Calculated properties

r2SCAN run on SrCaCu2Si2 [P-3m1, trigonal] finished: real dielectric function ε_1(633 nm) = -7.4, imaginary permittivity ε″ at 633 nm = 9.6
r2SCAN run on AgZnInSe3 [Cm, monoclinic], (112) surface finished: surface formation energy = 0.37 J/m^2
r2SCAN run on rock-salt thulium monoarsenide, (110) surface, d_slab = 6.1 Å finished: surface formation energy = 1.12 J/m^2
r2SCAN run on Sr8InGa2 [Imm2, orthorhombic] finished: In 5s PDOS per atom integrated over occupied states = 1.6, normalized first moment of the occupied In 5s projected density of states about E_F = -5.17 eV, In 5p PDOS per atom integrated over occupied states = 3.9, normalized first moment of the occupied In 5p projected density of states about E_F = -0.99 eV, Ga 4s PDOS per atom integrated over occupied states = 1.7, normalized first moment of the occupied Ga 4s projected density of states about E_F = -5.52 eV
r2SCAN with HSE06 band edges run on baddeleyite (zirconium(IV) oxide), Ni_Zr defect, optimal growth conditions for forming the defect finished: ΔE_f(q = -4) with the Fermi energy at the VBM = 16.59 eV
r2SCAN run on Re2Al [I4/mmm, tetragonal], (105) surface finished: surface formation energy = 3.09 J/m^2
WC run on cubic potassium metaniobate, at p = 16 GPa (remark: doubtful) finished: harmonic average of the effective mass of holes over crystal directions = 1.375 m_0
r2SCAN run on Sr2AgZn3 [Cm] finished: C_abs/V of a small sphere in water (400–700 nm) = 22 μm²/μm³, C_abs/V of a small sphere in water (700–1350 nm) = 5.6 μm²/μm³
r2SCAN run on gamma-trizinc diphosphate [P21/c, monoclinic] finished: Raman shift of the strongest line = 949 cm-1, Raman peak area percent (strongest line) = 21, Raman scattering efficiency of the most intense mode = 30 ×10⁻⁹ per cm per sr, Raman scattering efficiency integrated over the whole spectrum = 140 ×10⁻⁹ per cm per sr, mean ε_∞ = 2.82
r2SCAN+rVV10 run on Eu2O(OH)2 [P-3m1, trigonal] finished: magnetization = 1.73 T, electron spin polarisation at ε_F = 100 %
r2SCAN run on BaSrCa2Au [P4/mmm] finished: color coordinate L* = 76, colour parameter a* = 8, b* = -3, chroma C* = 9
vdW-DF3-opt2 run on WTiSe3Te [P3m1, trigonal] finished: atomic volume = 22.1 Å³ per atom
r2SCAN run on 3C-SiC [F-43m] (remark: without LO-TO splitting) finished: highest optical phonon frequency at Γ = 799 cm-1; vs lab value: highest zone-centre phonon = 797.5 cm⁻¹ (3C (zinc blende), 292 K, FTIR reflectance)
r2SCAN+U+rVV10 run on C5H18N2O21Se6V3 [P1, triclinic] finished: average Bader charge of N = -1.10 e, average Bader charge of H = 0.31 e, average Bader charge of V = 2.12 e, average Bader charge of C = 0.21 e, average Bader charge of O = -1.11 e, average Bader charge of Se = 2.10 e
AM05 run on YRh2GaSi [P4/nmm, tetragonal], (100) surface, d_slab = 4.1 Å (remark: doubtful: it includes the strain energy of another functional's geometry) finished: surface formation energy = 1.69 J/m^2
G₀W₀@r2SCAN run on anti-CdI2-type dititanium monoxide [P-3m1, trigonal] finished: G0W0 quasiparticle lifetime of electrons 2 eV above the Fermi level = 5.1 fs, G0W0 electron inelastic scattering length at 2 eV = 1.5 nm, G0W0 electron inelastic scattering length at 5 eV = 0.7 nm, quasihole lifetime at 2 eV from one-shot GW = 4.8 fs, inelastic scattering length of holes at 2 eV in the G0W0 approximation = 1.1 nm
PBEsol run on CsRbTlInTe2 [Pm, monoclinic] finished: longitudinal acoustic velocity (polycrystalline average) = 2.053 km s⁻¹, v_t (polycrystal) = 1.063 km s⁻¹, elastic Debye temperature θ_D = 102.1 K
SevenNet-l3i5 (machine-learned potential) run on Cs2Fe4Se3S [Amm2, orthorhombic] finished: lowest optical-branch frequency at the BZ center (negative for an imaginary mode) = 55.51 cm-1
r2SCAN+rVV10 run on BaAu2Te2 [I41/amd, tetragonal] finished: energy above the convex hull = 101 meV per atom, crystal binding energy relative to isolated atoms = 3.75 eV atom⁻¹, density = 7.58 g/cm^3, energy of formation including the spin-orbit interaction = -0.748 eV atom⁻¹
r2SCAN+rVV10 run on C9H24CoNP2S [P-1, triclinic] finished: atomic volume = 9.0 Å³ per atom
PET-OMAD-S (machine-learned potential) run on Zr7PtSi8 [Cm, monoclinic] finished: lowest optical-branch frequency at the BZ center (negative for an imaginary mode) = -72.63 cm-1
r2SCAN+rVV10 run on Ag(110)/ML BiOCl junction finished: ideal work of separation (unrelaxed) = 0.434 J/m^2, monolayer–substrate separation = 2.553 Å, WF of the contact = 4.142 eV
r2SCAN run on Ca2HfZrAs4 [P2/m, monoclinic] finished: plasma frequency ω_p = 1.90 eV, rms electron group velocity at E_F = 5.29 ×10⁵ m/s, electrical resistivity times electron MFP = 75.1 ×10⁻¹⁶ Ω m², minimum plasma frequency = 1.66 eV, largest intraband plasma frequency = 2.09 eV, ρλ product along the best axis = 63.0 ×10⁻¹⁶ Ω m²
r2SCAN+rVV10 run on Zn2GaSbN4 [Pc, monoclinic] finished: incompressibility = 167 GPa